r²SCAN gives CaTiN2 (Pmmn) (at 300 K) a median MFP of heat-carrying phonons of 8.7 nm, a median speed of heat-carrying phonons of 3.8 km s⁻¹ and a median phonon scattering time for heat-carrying modes of 2.8 ps.
r2SCAN+rVV10 gives PbTe (P63/mmc, #194) a calculated slope of the minimum direct gap vs. ln(V/V0) of 2.10 eV and a bulk modulus of 42.8 GPa. As measured, PbTe (rock salt, Fm-3m) has a bulk modulus of 45.6 GPa (0 K, ultrasonic wave velocity in single crystal).
r2SCAN+D4 gives PNSe (P32) a static εr of 10.9.
r²SCAN predicts that CaMg4Zn2 (P42/mnm, #136) has a bulk modulus K of 42 GPa.